| formula | space group | case | theory | remark | result | experiment |
|---|---|---|---|---|---|---|
| Ta2W5Ru | P4/mmm, tetragonal | wavelength: 633, thickness: 10 | DFT-PBE | - | CIE 1976 a,b chroma 1; total solar absorptance of a smooth, flat surface 37 %; visible light transmittance of a film 10 nm thick 16 %; width of the photon-energy interval showing hyperbolic behaviour 0.00 eV; absolute reflectance anisotropy between polarizations at 633 nm 3 points; mean absorption cross section per unit volume of a small sphere in water at wavelengths from 400 to 700 nm 10.0 μm² per μm³ | - |
| Zr2CS MAX phase | - | - | DFT-PBE | - | density of states N(E) averaged over approximately E_F ± 0.2 eV 0.205 states/eV per atom | - |
| CaMg2As2 | P-3m1, trigonal | -0.75% equibiaxial strain in (0001) | DFT-PBEsol | - | elastic strain energy 1.072 meV atom⁻¹; mean in-plane stress (negative in compression) -0.976 GPa | - |
| δ-TiH2 | Fm-3m | -1.5% biaxial strain in the (001) plane | DFT-r2SCAN | - | cell volume per atom 7.2 A^3/atom | unstrained TiH2 (Fm-3m): volume 7.25 Å³/atom (diffraction) |
| RuNbN | P4/nmm, tetragonal | - | DFT-PBEsol | doubtful: the cell is unstable against strain in DFT | C11 169.7 GPa; C12 432.8 GPa; C13 184.9 GPa; C33 300.1 GPa; C44 86.31 GPa | - |
| Hf6Ta2Ni2Al9 | P-6m2, hexagonal | - | DFT-r2SCAN | - | mass density 9.42 g/cm^3; cohesive energy (E_coh) 5.51 eV atom⁻¹; DOS at the Fermi level 0.61 per eV per atom | - |
| ordered In0.5Al0.5N | R3m, rhombohedral | - | DFT-PBEsol | - | bulk modulus B 162 GPa | - |
| KInP2 | P21, monoclinic | - | r²SCAN+rVV10 | - | cell volume per atom 27.9 A^3/atom | - |
| GaSnBr3 | R-3, rhombohedral | - | the Bethe-Salpeter equation (on r²SCAN's bands) | - | lowest singlet exciton binding energy from the Bethe–Salpeter equation 0.233 eV; energy offset ΔE of the lowest optically bright exciton from the lowest singlet state 0.000 meV; ΔE_ST 63.4 meV | - |
| TlCl | Pm-3m, cubic | - | HSE06+D3 | - | calculated E_g^dir 2.73 eV; mass density 7.29 g/cm^3 | smallest direct gap 3.42 eV, density 7 g/cm³ (288 to 298 K) |
| Sc4SN3 | Pm-3m, cubic | - | DFT-PBEsol | - | v_L (polycrystal) 9.148 km s⁻¹; S-wave velocity of the polycrystalline material 5.580 km s⁻¹; Debye temperature from elastic constants 786.9 K | - |
| wurtzite ZnS | P63mc | - | PET-OMAD-S (machine-learned potential) | - | C44 29.50 GPa; isotropic Poisson ratio (VRH) 0.299; v_L (polycrystal) 5.387 km s⁻¹; S-wave velocity of the polycrystalline material 2.886 km s⁻¹; Debye temperature from elastic constants 358.2 K | C44 28.6 GPa, Poisson's ratio 0.31 (single crystal); ZnS (phase not stated): Debye temperature 336 K (from elastic constants extrapolated to 0 K); ZnS (sphalerite, F-43m): longitudinal speed of sound 5.31 km/s (mean value for mineral), transverse speed of sound 2.56 km/s |